| Crystal | Space group | System | Functional | Result | experimental value |
|---|---|---|---|---|---|
| NiSi3P4 | I-42m, No. 121 | (001)-plane biaxial strain: +1% | PBEsol | lowest zone-centre optic mode frequency (negative when imaginary) 129.9 cm⁻¹; average κ_L at 300 K 35.27 W/(m·K); lattice thermal conductivity perpendicular to the c axis at 300 K 36.76 W/(m·K); c-axis κ_lat at 300 K 32.30 W/(m·K); average κ_L at 300 K (isotopically pure) 36.50 W/(m·K) | unstrained NiSi3P4 (I-42m): thermal conductivity = 10 W/(m K) (polycrystal, 300 K, PPMS thermal transport option) |
| Mg3HgSe4 | P-43m, No. 215 | - | PET-OMat-S+D3(BJ) (machine-learned potential) | lowest zone-centre optic mode frequency (negative when imaginary) 33.10 cm⁻¹; average κ_L at 300 K 2.318 W/(m·K); average κ_L at 300 K (isotopically pure) 2.368 W/(m·K) | - |
| ScInAlN3 | P3m1, No. 156 | - | LDA | lowest zone-centre optic mode frequency (negative when imaginary) 134.5 cm⁻¹ | - |
| hcp Ti | - | - | PBEsol | lowest zone-centre optic mode frequency (negative when imaginary) 127.8 cm⁻¹; basal-plane ρ_e-ph at 300 K 52.70 uOhm cm; phonon-limited resistivity along the c axis at 300 K 50.58 uOhm cm; EPC constant λ 0.651; electron mean free path (EMFP) at 300 K 2.528 nm | resistivity = 45.4 μΩ cm (hexagonal, single crystal, in the basal plane, 298 K), resistivity = 48 μΩ cm (single crystal, along c, 273 K), electron–phonon coupling constant = 0.38 (empirical, from tunnelling, Tc and specific heat) |
| La2Te2S | P-3m1, No. 164 | - | PBEsol | lowest zone-centre optic mode frequency (negative when imaginary) 41.75 cm⁻¹ | - |
| TaWCP | P3m1, No. 156 | - | PET-OMAD-S (machine-learned potential) | lowest zone-centre optic mode frequency (negative when imaginary) 77.29 cm⁻¹ | - |
| AlB2-type NbB2 | P6/mmm, No. 191 | - | PBE | lowest zone-centre optic mode frequency (negative when imaginary) 412.8 cm⁻¹ | - |
| Ga2AlN3 | I-4m2 | - | PBEsol | lowest zone-centre optic mode frequency (negative when imaginary) 172.0 cm⁻¹; average κ_L at 300 K 116.7 W/(m·K); lattice thermal conductivity perpendicular to the c axis at 300 K 133.1 W/(m·K); average κ_L at 300 K (isotopically pure) 127.7 W/(m·K) | - |
| KCuTe | P4/nmm, No. 129 | - | PBEsol | lowest zone-centre optic mode frequency (negative when imaginary) -35.62 cm⁻¹ | - |
| InAuCuSn | P3m1, No. 156 | - | r2SCAN | lowest zone-centre optic mode frequency (negative when imaginary) 88.23 cm⁻¹ | - |
| Zn2Pb | Fm-3m, No. 225 | - | PET-OMAD-S (machine-learned potential) | lowest zone-centre optic mode frequency (negative when imaginary) 99.64 cm⁻¹ | - |
| wurtzite SiC | - | ε_biax = -2.25% in the (10-10) plane, all other strains zero | GFN1-xTB (tight binding) | lowest zone-centre optic mode frequency (negative when imaginary) 226.4 cm⁻¹ | - |